DFT results

When SrFe3O(PO4)3 (P21/m) is calculated with r²SCAN+U shifted to the HSE06 gap, the n(589 nm) at 19° from c is 1.84, the n (λ = 589 nm, E at 29° to a) is 1.87 and the refractive index nb at 589 nm is 1.88. We ran r²SCAN+rVV10 on InPSe2S2 (C2, No. 5) and found that its electron effective mass is 0.89 m_0. We ran r²SCAN+rVV10 on ordered MgTe0.5Se0.5 (R3m, No. 160) (temp. 300 K) and found that its a-axis lattice thermal conductivity of a single 100 nm grain is 7.0 W m-1 K-1, its lattice thermal conductivity κL of an individual 100 nm crystallite along the b axis is 7.0 W m-1 K-1 and its lattice thermal conductivity κL of an individual 100 nm crystallite along the c axis is 4.7 W m-1 K-1. When hexagonal AlB2(0001) grown on rhombohedral Ga2O3(0001) is calculated with r²SCAN+rVV10, the minimum atom–atom distance between film and substrate is 1.87 Å and the interface dipole potential is 0.92 eV. We ran HSE06 hybrid DFT on a substitutional silicon impurity at the zirconium site neighboring a substitutional yttrium impurity at the zirconium site in baddeleyite (ZrO2) (remark: the host may rearrange around Si_Zr–Y_Zr(+1)) and found that its total magnetic moment in charge state +1 is 2 μ_B. When SnAl2Te (I-42d, No. 122) is calculated with strained cells' stresses (r²SCAN), the longitudinal (P-wave) modulus fed into AMSET is 82 GPa. When Al9Ni3Mg2 (C2/c, No. 15) is calculated with r2SCAN meta-GGA, the elastic tensor component C44 is 52.2 GPa, the elastic tensor component C55 is 62.0 GPa, the elastic tensor component C66 is 49.8 GPa, the elastic tensor component C15 is 14.7 GPa, the elastic tensor component C25 is -11.2 GPa and the elastic tensor component C35 is 1.9 GPa. We ran r²SCAN+U on UNaRb2F8 (I-4m2, No. 119) and found that its μ_0M_s is 0.056 T. When Ga3CaGe (Cm, No. 8) is calculated with vdW-DF-cx (remark: doubtful: it includes the strain energy of another functional's geometry), the E_f is -0.34 eV/atom. When PuCaBr6 (R-3, No. 148) is calculated with r²SCAN+U, the μ_0M_s is 0.17 T. When MnSbO4 (Cm) is calculated with r²SCAN+U, the net μ_spin (SOC) is 4.00 μB per formula unit. When MoLa2Te3O12 (Pnma, No. 62) is calculated with r2SCAN meta-GGA, the hole mass along the a-axis is 5.0 m_0, the b-axis hole effective mass is 11 m_0 and the m*h,∥c is 31 m_0. When Mn2YbSb2 (P-3m1, No. 164) is calculated with HSE06 hybrid DFT (remark: doubtful), the calculated electronic band gap is 0.81 eV. Experimentally, it has a band gap of 0.4 eV (single crystal, thermal activation of resistance). When ordered Ta0.5Nb0.5 (P2_1/m, No. 11) is calculated with r2SCAN meta-GGA, the bulk modulus B is 189 GPa. When Gd2GeB2O8 (Pbcn, No. 60) (temp. 600 K) is calculated with r2SCAN meta-GGA, the a-axis lattice thermal conductivity of a single 100 nm grain is 2.7 W m-1 K-1, the lattice thermal conductivity κL of an individual 100 nm crystallite along the b axis is 3.1 W m-1 K-1 and the lattice thermal conductivity κL of an individual 100 nm crystallite along the c axis is 1.9 W m-1 K-1. When LiN3 (C2/m, No. 12) is calculated with r2SCAN meta-GGA, the Vzz at the Li nucleus is 0.04 ×10²¹ V/m², the EFG asymmetry parameter η at the Li site is 0.53, the Li NQCC (absolute value) is 0.039 MHz and the frequency of the uppermost Li NQR line is 0.020 MHz. When V2TlCl8 (C2/m, No. 12) is calculated with r²SCAN+U+rVV10, the normalized volume derivative of the magnetic moment, (V/M)(dM/dV) is -0.02 and the modulus of hydrostatic compression is 13.3 GPa. When ZrK2S4 (Pbca, No. 61) is calculated with r²SCAN+rVV10 shifted to the HSE06 gap, the direct absorption onset at α = 1 μm⁻¹ is 2.84 eV, the calculated E_onset − Eg is 0.02 eV, the direct absorption onset at α = 10 μm⁻¹ is 2.90 eV, the α_dir(589 nm) is 0.00 per μm and the photovoltaic efficiency limit of a 0.5 μm film from direct optical transitions is 6.6 %. When SnPtV6 (Pm-3, No. 200) is calculated with r2SCAN meta-GGA, the plasma frequency ωp is 1.64 eV, the rms electron group velocity at EF is 1.25 ×10⁵ m/s and the resistivity–mean free path product (ρλ) is 25.7 ×10⁻¹⁶ Ω m². When MoHfN2 (Pmma, No. 51) is calculated with r2SCAN meta-GGA, the dimensionless electron–phonon coupling λel-ph is 0.286 and the electron mean free path at room temperature is 8.510 nm. We ran LAK on PdNb2Ta8 (C2/m, No. 12) and found that its DOS near EF (about ±0.4 eV) is 0.884 states/eV per atom. When Sm4O4Se3 (Amm2) is calculated with r2SCAN meta-GGA, the ion-clamped dielectric constant is 7.49, the ionic part of the relative permittivity is 14.2, the index of refraction is 2.74, the refractive index anisotropy (Δn) is 1.263, the electronic zero-frequency reflectivity R(0) is 0.216 and the electronic polarizability αe is 34.5 Å³ per formula unit. We ran r2SCAN meta-GGA on Au2NiMg (P4/mmm, No. 123) and found that its Re(ε) at 633 nm is -5.2 and its Im(ε) at 633 nm is 22. When Sc2Ba2O5 (Pnma, No. 62) (temp. 300 K) is calculated with r2SCAN meta-GGA, the Λ_median of heat-carrying phonons is 44 nm, the median vg of heat-carrying phonons is 2.8 km s⁻¹ and the κ-weighted median phonon relaxation time is 12 ps. We ran HSE06 hybrid DFT on Be substituting for Al (site 1 of 2) in D022 TaAl3 (I4/mmm) (3.7% Be) and found that its DOS near EF (about ±0.4 eV) is 0.158 states/eV per atom. We ran r²SCAN+rVV10 on UO2F2 (R-3m, No. 166) and found that its energy above hull (E_hull) is 0.0 meV/atom, its cohesive energy per atom is 6.16 eV/atom, its crystal density is 6.67 g/cc and its formation energy with SOC is -3.474 eV/atom. Measurements on UO2F2 (R-3m) find a density of 6.37 g/cm³ (computed from X-ray data) and a formation enthalpy of -1648.1 kJ/mol, or -3.4163 eV/atom (298.15 K). When HgCo2Gd2 (Cmmm, No. 65) is calculated with r2SCAN meta-GGA, the N_5d(EF) of Gd in states/(eV·Gd atom) is 0.61, the N_4f(EF) of Gd in states/(eV·Gd atom) is 0.027, the N_3d(EF) of Co in states/(eV·Co atom) is 0.63 and the N_5d(EF) of Hg in states/(eV·Hg atom) is 0.022. We ran r²SCAN + spin-orbit coupling on GeSb2Te4 (Pbam, No. 55) (remark: The undoped crystal's own electrons and holes change the coefficient by 10 μV/K or more up to 10¹⁸ per cm³ at 300 K, up to 10²⁰ at 600 K and up to 10²⁰ at 900 K, and the second set's often at heavier doping and lower temperature too. Those values, of which some even have their sign reversed, hang on the gap, and on giving electrons and holes the same relaxation time. r2SCAN usually makes a gap too narrow. HSE06 gives these bands a gap of 0.38 eV) and found that its intrinsic σ/τ along the a axis at room temperature is 0.10 ×10¹⁸ per Ω m s, its intrinsic σ/τ along the a axis at 600 K is 1.6 ×10¹⁸ per Ω m s, its intrinsic σ/τ along the a axis at 900 K is 4.5 ×10¹⁸ per Ω m s, its σbb/τ at zero doping and T = 300 K is 0.085 ×10¹⁸ per Ω m s, its σbb/τ at zero doping and T = 600 K is 1.2 ×10¹⁸ per Ω m s and its σbb/τ at zero doping and T = 900 K is 3.7 ×10¹⁸ per Ω m s. We ran HSE06 hybrid DFT on Ca vacancy in CaTiTeO6 (P312) and found that its ε(2+/2-) − Ev is 1.57 eV and its Ec − ε(2+/2-) is 2.73 eV. We ran r2SCAN meta-GGA on Ca2Ni3B6 (Cmmm) and found that its average Bader volume of Ca is 11.0 Å^3, its average Bader volume of Ni is 11.9 Å^3 and its average Bader volume of B is 9.6 Å^3. We ran r2SCAN meta-GGA on luzonite-type InGa3P4 (P-43m) and found that its V/N is 21.6 Å3/atom. When monoclinic InSe (C2/m, No. 12) is calculated with r²SCAN + spin-orbit coupling, the intrinsic thermopower at 600 K is -190 uV/K and the intrinsic thermopower at 900 K is -186 uV/K.